First-principles data

ZnSn2Cl6 (space group #15)
functional: r2SCAN
formation energy: -1.22 eV/atom

PdAuNiIn (space group #47)
functional: TPSS
formation energy: -0.26 eV/atom

Zr4As3PTe2Se2 (space group #1)
functional: r2SCAN
formation energy: -1.12 eV/atom

Sr2ScSbO6 (space group #87)
functional: r2SCAN
formation energy: -2.96 eV/atom

TlAgMoO5 (space group #15)
functional: r2SCAN
formation energy: -1.30 eV/atom

Hg7InS6Cl5 (space group #2)
functional: PBEsol
formation energy: -0.49 eV/atom

Y3Pt2Si2 (space group #63)
functional: r2SCAN
formation energy: -1.19 eV/atom

MgCdZn2Te4 (space group I-42m)
functional: r2SCAN
formation energy: -0.68 eV/atom

L12 Ni3Mn
functional: r2SCAN
remark: doubtful: it includes the strain energy of another functional's geometry
formation energy: -0.20 eV/atom

Y2SiS (space group #141)
functional: r2SCAN
formation energy: -1.65 eV/atom

L10 TiRh
functional: SCAN
formation energy: -0.89 eV/atom
expt.: TiRh (phase not stated): formation enthalpy = -143 kJ/mol (calorimetry at 1400 K, high-temperature mixing calorimetry)

SrLaAgSeTe2 (space group Cmcm)
functional: r2SCAN
formation energy: -1.60 eV/atom

LiScZr2O6 (space group #146)
functional: r2SCAN
formation energy: -3.54 eV/atom

In3VSe4 (space group #217)
functional: r2SCAN
formation energy: -0.54 eV/atom

Y2Cu3AuAl4 (space group #115)
functional: r2SCAN
formation energy: -0.53 eV/atom

HgSb2 (space group P-3m1)
functional: r2SCAN+rVV10
formation energy: 0.04 eV/atom

Fe2Co5Pt5 (space group #12)
functional: r2SCAN
formation energy: -0.15 eV/atom

SrAl2As2 (space group #166)
functional: r2SCAN+rVV10
formation energy: -0.82 eV/atom

Ti2RuAl5 (space group #65)
functional: mBEEF
remark: doubtful: it includes the strain energy of another functional's geometry
formation energy: -0.51 eV/atom

Y2ScAu (space group #44)
functional: PBEsol
formation energy: -0.43 eV/atom

AuSiNS (space group Pccn)
functional: r2SCAN+rVV10
formation energy: -0.65 eV/atom

KV3Te3 (space group #11), no spin
functional: r2SCAN+rVV10
formation energy: -0.64 eV/atom

CaMg2Bi2 (space group #164)
functional: r2SCAN+rVV10
formation energy: -0.70 eV/atom

fischesserite (Ag3AuSe2)
functional: r2SCAN
formation energy: -0.15 eV/atom
expt.: formation enthalpy = -77 kJ/mol (at 298 K, by galvanic cell measurements)